Within PET-OMAD-S (machine-learned potential), orthorhombic BaCu₂HfSe₄ (space group I222, #23) is found to have a formation energy of -1.0 eV/atom. Within HSE12s, rhombohedral Cu₂MoCl₆ (space group R3̄, #148) is found to have a magnetic moment of 0.2 μB/atom. Within rVV10, Ca2MgSi2O7 (space group P-421m) is found to have an isotropic shear modulus of 38.3 GPa, an isotropic Young's modulus of 101 GPa, an isotropic Poisson's ratio of 0.319, an elastic constant C11 of 151 GPa, an elastic constant C12 of 84.1 GPa and an elastic constant C13 of 52.4 GPa. Experiment gives Ca2MgSi2O7 (P-421m) a C11 of 175 GPa (295 K, piezoelectric resonance) and a C13 of 66 GPa (295 K, piezoelectric resonance). Within r2SCAN+rVV10, triclinic C₁₀H₁₈N₂O₇Zn (space group P1̄, #2) is found to have a bulk modulus of 25 GPa. Within r2SCAN+rVV10 with HSE06 band edges, the Va_Te defect in monoclinic Hg₂ZnTe₃ (space group Cc, #9) (Wyckoff site 4a, (x, y, z) = (0.14, 0.08, 0.38), atomic chemical potentials minimizing the defect formation energy) is found to have a formation energy with Fermi level at valence band top (charge +2) of 0.89 eV, a formation energy with Fermi level at valence band top (charge 0) of 1.46 eV, a formation energy with Fermi level at valence band top (charge -1) of 2.31 eV, a formation energy with Fermi level at valence band top (charge -2) of 2.72 eV and a formation energy with Fermi level at valence band top (charge -3) of 4.12 eV. orthorhombic K₂Pa₂Se₅ (space group Cmce, #64) was studied in r2SCAN+rVV10, where its site moments (Pa) equals 0.87 μB. Within r2SCAN meta-GGA, rhombohedral Na₂SiTeO₆ (space group R3, #146) is found to have an electron density of states mass of 0.58 m_e, an effective density of conduction states at 300 K of 1.1e+19 per cm³, a distance to the next conduction band of 4.02 eV, a hole mass of 14 m_e, a hole density of states mass of 32 m_e and an effective density of valence states at 300 K of 4.5e+21 per cm³. Within DFT (PBEsol), tetragonal YCo₂Ge₂ (space group I4/mmm, #139) is found to have a resistivity from phonons at 300 K (in the basal plane) of 23.07 μΩ cm, a resistivity from phonons at 300 K (along c) of 10.99 μΩ cm, an electron-phonon coupling constant λ of 0.203 and an electrons' mean free path at 300 K of 9.009 nm. Within r2SCAN meta-GGA, orthorhombic CaGd₂O₄ (space group Cmcm, #63) is found to have a Neel temperature of 3.9 K, a mean field temperature of 13 K, a Curie Weiss temperature of -9.9 K, a magnon bandwidth of 1.1 meV, a fastest magnon speed of 0.30 km/s and a slowest magnon speed of 0.10 km/s. Within r2SCAN+U, triclinic SrCo(CO₃)₂ (space group P1̄, #2) is found to have an energy above hull of 26 meV/atom and a density of 3.81 g/cm³. trigonal CsHg(SO₄)₂ (space group P3̄, #147) was studied in HSE06 hybrid DFT, where its computed band gap equals 0.0 eV. osarsite (OsAsS) (space group P21/c) was studied in r2SCAN+rVV10, where its shear modulus equals 131 GPa and its Young's modulus equals 319 GPa. Within r2SCAN+U, tetragonal ZnMn₂O₄ (space group I4₁/amd, #141) is found to have an electron density of states mass of 2.1 m_e, an effective density of conduction states at 300 K of 7.4e+19 per cm³, a distance to the next conduction band of its spin of 0.08 eV, a hole mass of 2.2 m_e, a hole density of states mass of 5.1 m_e and an effective density of valence states at 300 K of 2.9e+20 per cm³. Within r2SCAN+rVV10, AgInZrTe4 (space group P1) is found to have a magnetic moment of 0.0 μB/atom. Within HSE06 + spin-orbit coupling, holes in Bi2PdO4 (space group P4/ncc) is found to have a highest power factor over relaxation time (300 K) of 31 ×10¹⁰ W/(m K² s), a highest power factor over relaxation time (600 K) of 46 ×10¹⁰ W/(m K² s) and a highest power factor over relaxation time (900 K) of 55 ×10¹⁰ W/(m K² s). Within r2SCAN+rVV10, TlLuGeSe3 (space group P21/m) is found to have a field gradient Vzz (Tl) of -10.0 ×10²¹ V/m², a field gradient's asymmetry (Tl) of 0.74, a field gradient Vzz (Lu) of -1.16 ×10²¹ V/m², a field gradient's asymmetry (Lu) of 0.34, a quadrupole coupling size (Lu) of 98.2 MHz and a highest NQR line (Lu) of 20.8 MHz.